KSrVO4 (P212121) | DFT (r2SCAN) | single-particle level of the hole polaron measured from the VBM 1.81 eV | self-trapping energy E_ST of a hole 0.52 eV | depth of the small hole polaron state localised on oxygen 1.81 eV
tetragonal Ga₄Ir₃MgCa₂ (P4̄m2), 193Ir Mössbauer spectrum | DFT (r2SCAN) | ⟨δ⟩ relative to Ir metal 0.94 mm/s
tetragonal CoIr₂Zr (P4/mmm) | PET-OMat-S (machine-learned potential) (remark: without LO-TO splitting) | highest-frequency Γ mode without LO–TO splitting 223 1/cm
tetragonal ZnCu₂Cl₄ (I4̄2m) | DFT (PBEsol) | second-order elastic constant C13 21.38 GPa | second-order elastic constant C33 35.65 GPa | second-order elastic constant C44 15.96 GPa | Poisson's ratio (Hill) 0.312 | polycrystalline longitudinal sound velocity 3.184 km s⁻¹ | aggregate shear-wave velocity V_S 1.665 km s⁻¹
orthorhombic Nb₈SrO₁₄ (Pbam), interstitial N atom (Nᵢ) | DFT (r2SCAN) (remark: may include the filling of a band) | N–host binding energy for a single guest atom -0.43 eV
monoclinic CuSiF₆·4H₂O (P2₁/c) | r2SCAN+U+rVV10 | total magnetic moment per atom 0.05 μB/atom
monoclinic GdVO₈Se₂ (P2₁/m) | DFT (r2SCAN) | volume per atom 13.3 Å³ per atom [lab value: volume = 13.28 Å³/atom (293 K, diffraction)]
hexagonal InRuLa(101̄0) (P6̄2m), 6.4 Å film | hybrid DFT (HSE06) | computed E_gap 0.00 eV
tetragonal IrNi₃Ca₂P₄ (P4̄m2) | DFT (r2SCAN) | E_form -0.88 eV per atom
L12 Ti3Al (Pm-3m) | DFT (LDA) | electronic density of states near the Fermi level (within about 0.2 eV) 0.917 states/eV per atom
Pr2Ti2O5S2 (I4/mmm), (107) surface, ending in S over PrO, Ti, S, O, O, O, PrO and Ti | DFT (r2SCAN) (remark: 4f levels left out) | filled surface-state position with respect to the VB maximum 0.31 eV | tensile surface stress τ averaged over in-plane directions 0.2 N/m
L12 Fe₃Ge, dilute B replacing Ge (B(Ge)) | DFT (r2SCAN) | solution energy referenced to the solute chemical potential at saturation 1.82 eV | volume difference relative to the pure host -9.1 Å³ per solute atom | impurity magnetic moment -0.3 μ_B